First-principles data

With PBE, we obtain for Li2SiO3 (space group C2/m) a magnetization M of 0.00 μ_B/atom.

Calculations on trigonal SnHfCl₆ (space group P3̄1c) with r2SCAN+rVV10 yield a magnetization M of 0.00 μ_B/atom.

With HSE06, we obtain for tetragonal TaSrRbO₄ (space group P4/nmm) a computed minimum direct band gap of 3.87 eV and a ρ of 6.37 g cm⁻³.

With PBE, we obtain for TaReS2Te2 (space group P-6m2) a near-Fermi-level density of states (DOS, window half-width ≈ 0.2 eV) of 0.565 states/eV per atom.

Calculations on rhombohedral LiSbTe₂ (space group R3̄m) with LDA yield a m_e* of 0.15 m_0.

Calculations on orthorhombic AuRbSe (space group Pmma) with HSE06 yield a computed minimum direct band gap of 2.43 eV.

Calculations on cubic MgSr₃O₄ (space group Pm3̄m) with PBEsol yield a θ_D^el of 491.9 K.

Calculations on monoclinic disodium peroxide (space group C2/m) with r²SCAN yield a computed minimum direct band gap of 2.79 eV.

With HSE06, we obtain for cubic IrLaTe (space group F4̄3m) a computed bandgap of 0.35 eV.

With r2SCAN+rVV10, we obtain for orthorhombic HfScSb (space group Cmcm) a formation energy from the elements of -0.78 eV atom⁻¹.

When ThZn2 (P6/mmm) is measured, the volume is 21.71 Å³/atom (diffraction). With PBE, we obtain for ThZn2 (space group P6/mmm) a cell volume per atom of 21.6 Å³ per atom.

Calculations on CrAsO4 (space group I41md) (start: r²SCAN) with G0W0@r2SCAN yield an E_g (G0W0/r2SCAN) of 1.49 eV, a spin-conserving E_g^dir (G0W0/r²SCAN) of 2.03 eV, an energy separation between spin-up and spin-down conduction band edges from one-shot GW on r2SCAN of 0.00 eV and an energy separation between the spin-up and spin-down valence band maxima in single-shot GW starting from r2SCAN of 0.00 eV.

With r²SCAN, we obtain for monoclinic CoNaGeO₄ (space group P2/m) a K_0 of 103 GPa.

Calculations on Mn2AlC2 (space group Cmmm) (on the lattice of Mn2AlB2) with PBEsol yield a near-Fermi-level density of states (DOS, window half-width ≈ 0.2 eV) of 0.518 states/eV per atom, a spin polarisation in the vicinity of the Fermi level of 18.15 % and a largest single-site spin moment (m_max) of 1.377 μB.

With PBE, we obtain for Al2AsP (space group P-4m2) a low-frequency dielectric constant of 11.0.

Calculations on Ni3RuAl4 (space group Im-3m) with r²SCAN yield a formation energy from the elements of -0.71 eV atom⁻¹.

Calculations on ZrF4 (space group I-42m) with r²SCAN yield a magnetization M of 0.00 μ_B/atom.

With r²SCAN, we obtain for monoclinic ordered Hf₀.₂₅Ti₀.₇₅Ni (space group Pm) a cell volume per atom of 14.2 Å³ per atom.

With PBEsol+DMFT at 600 K with a fixed double counting, paramagnetic, we obtain for ScHfFe4 (space group F-43m) (double counting: fixed, kelvin: 600) a DMFT gap in the paramagnetic phase of 0.0 eV, a DFT+DMFT mass enhancement factor of 2.1, a Sommerfeld coefficient γ per formula unit from DMFT of 37.7 mJ/(mol K²), a largest long-lived local moment along one axis in paramagnetic DMFT of 0.9 μB and a largest single-axis instantaneous local moment from dynamical mean-field theory of 2.00 μB.

Calculations on Sb incorporated on the Pb sublattice (Sb_{Pb}) in A15 PbNb₃ (1/8 substitution) with LAK (remark: doubtful: it includes the strain energy of another functional's geometry) yield a ΔE_sub of -1.83 eV.

With HSE06@PBE, we obtain for B3NP2 (space group P3m1) (+1.5% uniaxial strain along [11-20], other dimensions held) a computed minimum direct energy gap of 1.283 eV.

Calculations on a sheet of rhombohedral BiSbTe₃ (space group R3m) (1 ML) with CHGNet 0.3.0+D3(BJ) (machine-learned potential) yield an energy of cleavage of 0.38 J/m^2.

With r²SCAN, we obtain for cubic Ba₂Na₂O (space group Fd3̄m) a ρ of 2.67 g cm⁻³, a crystal binding energy relative to isolated atoms of 2.86 eV atom⁻¹ and a DOS at E_F of 0.416 per eV per atom.

In experiments on CsBr (CsCl type, Pm-3m), the band gap is 7.3 eV (mostly low-temperature values). Calculations on rock-salt CsBr (space group Fm-3m) with PBE yield a computed bandgap of 4.26 eV.

Calculations on triclinic Bi₂Li₂SiTe₅ (space group P1) with r2SCAN+D4 yield a cell volume per atom of 29.3 Å³ per atom.

With r²SCAN, we obtain for cubic Tl₂LuLi (space group F4̄3m) a ρ of 10.07 g cm⁻³, an E_compound − E_competing phases of 312 meV atom⁻¹, a crystal binding energy relative to isolated atoms of 2.54 eV atom⁻¹ and a DOS at E_F of 0.50 per eV per atom.

With r²SCAN, we obtain for cubic CoTi₆Sb (space group Pm3̄) a ρ of 5.97 g cm⁻³, an E_compound − E_competing phases of 96 meV atom⁻¹, a crystal binding energy relative to isolated atoms of 4.65 eV atom⁻¹ and a DOS at E_F of 0.96 per eV per atom.

With a calculation of masses (PBEsol's bands fitted to HSE06's, without spin-orbit coupling), we obtain for trigonal CaGe₂As₂S₂ (space group P3̄m1) an n-type Fermi surface complexity factor N_v*K* from HSE06 of 1.5, an n-type DOS effective mass m_d* at the HSE06 level of 0.14 m_0, a HSE06 electron effective mass along the lightest direction of 0.07 m_0, a HSE06 conduction-band effective mass in the heavy-mass direction of 0.63 m_0, a minimum same-k energy spacing from the lowest conduction band to the next near the conduction band minimum in HSE06 of 0.79 eV and an assured N_v*K* for electrons (HSE06) of 1.5.

Experimentally, Rb2S (Fm-3m) has a volume of 37.31 Å³/atom (diffraction). Calculations on antifluorite Rb2S (space group Fm-3m) with PET-OMat-S (machine-learned potential) yield a cell volume per atom of 40.1 Å³ per atom.

With VASP (PBEsol with hybrid band edges), we obtain for aluminum-doped 4H-SiC with a doping concentration of 10^19 cm⁻³, grown at 1525 °C and anion share 0.8 a log₁₀ of the hole density in cm⁻³ of 16.62, an acceptor energy level of 0.354 eV, a log10 of the compensating charge concentration in cm⁻³ of 15.82 and a solute supersaturation Δμ of -0.162 eV.

With HSE06 configuration-coordinate curves, with band edges from PBE+U shifted to HSE06, we obtain for the Ca–P complex in 8-nm-thick Ga₁₉In₁₇N₃₆ a nonradiative electron capture barrier of 0.114 eV.

With r²SCAN, we obtain for ScAuGe (space group P63mc) (remark: doubtful) a near-Fermi-level density of states (DOS, window half-width ≈ 0.2 eV) of 0.134 states/eV per atom.